First-principles data

formula	space group	case	functional	result	measured
table salt (NaCl)	-	at 6 GPa	PBEsol	Hill shear modulus 22.15 GPa; isotropic Young's modulus in the Voigt–Reuss–Hill (VRH) scheme 58.21 GPa; stiffness matrix element C11 117.4 GPa; stiffness matrix element C12 19.63 GPa; stiffness matrix element C44 12.20 GPa	NaCl (Fm-3m) at ambient pressure: shear modulus = 14.8 GPa (treated as isotropic solid); NaCl (NaCl structure, Fm-3m) at ambient pressure: C12 = 12.6 GPa (298 K, adiabatic); NaCl (cubic, Fm-3m) at ambient pressure: Young's modulus = 38 GPa (293 K, polycrystal average from single-crystal data); NaCl (halite, Fm-3m) at ambient pressure: C11 = 48.7 GPa (single crystal); NaCl (rock-salt, Fm-3m) at ambient pressure: C44 = 13 GPa (298 K)
TiAsCl	P3m1	sheet, 2 layers	r2SCAN+rVV10	cleavage energy 0.3 J/m^2	-
NaLiH2	P4/mmm	-	PBEsol	bulk modulus B 29 GPa	-
B2 rhodium silicide	-	-	r2SCAN	solar absorption efficiency of a flat surface 38 %; plasmonic quality factor −ε1/ε2 at 633 nm 0.39; reflectance (633 nm) 52 %; visible light transmittance of a film 10 nm thick 41 %; polarization-dependent reflectance difference (633 nm) 0 points; ⟨ε2^inter⟩ (λ = 800–2500 nm) 14.1	-
CuSiBO4	I-4	-	HSE06	calculated direct band gap 3.91 eV	-
ScPd	Pm-3m	-	isotropic Eliashberg theory in PBEsol	isotropic Migdal–Eliashberg critical temperature 0.1 K	-
ScCo2B	Fm-3m	-	PBE	density 6.59 g/cm^3; signed distance to the hull of all other phases (positive above) 504 meV per atom; crystal binding energy relative to isolated atoms 5.12 eV per atom; density of states at the Fermi level 0.14 per eV per atom	-
vanadium(II) bromide (VBr2)	P-3m1	-	r2SCAN+U+rVV10	net magnetization 0.0 μ_B/atom	-
InAl2P2Sb	P3m1	-	PBEsol	stiffness matrix element C33 126.8 GPa; stiffness matrix element C44 22.75 GPa; Voigt-Reuss-Hill Poisson ratio ν_VRH 0.318; Vickers hardness HV from an empirical formula 3.906 GPa; speed of sound (longitudinal, polycrystalline) 4.930 km s⁻¹; transverse sound velocity vt of the polycrystalline aggregate 2.548 km s⁻¹	-
BiNbS2Se2	Pm	sheet, 2 layers	PET-OMat-S+D3(BJ) (machine-learned potential)	cleavage energy 0.4 J/m^2	-
Hg2OI	P2/m	-	r2SCAN+D4	calculated direct band gap 1.80 eV	-
MoTe2:Nb (15% MoSe2, [Nb] = 10^19.4 cm⁻³, growth temperature 675 °C, anion share 0.1)	-	-	HSE06 defect energies in mass action	log₁₀ of the valence-band hole concentration in cm⁻³ 18.78; supersaturation (μ − μ_sat) -0.542 eV	-
Zr6ReSb2	P-62m	-	PBEsol	mean atomic volume 21 Å^3/atom	-
1T'-molybdenum ditelluride	-	2D form, 1 layer	PBE+D3(BJ)	cleavage energy 0.6 J/m^2	-
BaOsO3	R-3m	-	PBE	net magnetization 0.0 μ_B/atom	-
MgFe(CN)4	Cmmm	-	r2SCAN	density 2.26 g/cm^3; crystal binding energy relative to isolated atoms 5.54 eV per atom	-
carbon (C)	R-3m	at 1 GPa	rev-vdW-DF2	mean atomic volume 9 Å^3/atom	C (Fd-3m) at ambient pressure: volume = 5.67 Å³/atom (313 K, diffraction)
InGaO3	R3c	+1.5% uniaxial strain along [0001]	PBEsol	mean atomic volume 11 Å^3/atom	unstrained InGaO3 (P63/mmc): volume = 11.42 Å³/atom (diffraction)
Sb4S3Se3	P2/m	2D form, 2 layers	PBE+D3(BJ)	cleavage energy 0.3 J/m^2	-
sodium monouranate (Na2UO4)	Cmmm	-	r2SCAN+rVV10	net magnetization 0.0 μ_B/atom	-
alpha-Zr2N2S	-	at 4 GPa	PET-OMAD-S (machine-learned potential)	mean atomic volume 14 Å^3/atom	Zr2N2S (P-3m1) at ambient pressure: volume = 14.43 Å³/atom (diffraction)
NbBeB	P63/mmc	-	PBEsol	mean atomic volume 10 Å^3/atom	-
NaSbTeO6	Pnn2	-	r2SCAN	mean atomic volume 13 Å^3/atom	-
CaCu5-type SrPt5	-	-	PBEsol	room-temperature resistivity 16 μΩ·cm	-
CaCAs2	R-3m	-	PET-OMat-S (machine-learned potential)	E_form 0.2 eV per atom	-
CdHg4Se5	I-4m2	-	PBEsol	mean atomic volume 29 Å^3/atom	-
Zr2Ga	P63/mmc	-	PBEsol	net magnetization 0.0 μ_B/atom	-
NaNCO	R3m	-	PBE0@PBE	calculated bandgap energy 6.7 eV	-
WMoRhAl5	P4/mmm	-	r2SCAN	D(E) averaged from about 0.2 eV below to about 0.2 eV above EF 0.678 states/eV per atom; Hill shear modulus 72.57 GPa; isotropic Young's modulus in the Voigt–Reuss–Hill (VRH) scheme 190.8 GPa; stiffness matrix element C11 235.4 GPa; stiffness matrix element C12 162.8 GPa; stiffness matrix element C13 121.8 GPa	-
Li5O2(OH)	Cm	-	r2SCAN	density 1.90 g/cm^3; crystal binding energy relative to isolated atoms 3.92 eV per atom	-
titanium (Ti)	P6/mmm	-	PBEsol	lowest q = 0 optical phonon frequency ν_opt (minus sign if imaginary) 139.1 cm^-1; basal-plane ρe-ph at 300 K 51.08 μΩ·cm; phonon resistivity ρph parallel to c at T = 300 K 50.26 μΩ·cm; electron-phonon coupling parameter 0.470; 300 K electron mean free path 3.213 nm	Ti (P63/mmc): electron–phonon coupling constant = 0.38 (by McMillan's formula, from Tc and Debye temperature, mu* = 0.13); Ti (hexagonal, P63/mmc): resistivity = 48 μΩ cm (single crystal, along c, 298 K); Ti (α, hexagonal close-packed, P63/mmc): resistivity = 45.35 μΩ cm (single crystal, in the basal plane, 298 K)
stannous oxide (SnO)	Pmn21	2D form, 1 layer	rVV10	mean distance to the closest neighbouring atom 2.163 angstrom; height difference Δz between the highest and lowest atoms 2.695 angstrom; lattice parameter a 3.426 angstrom; unit-cell parameter b 3.886 angstrom	-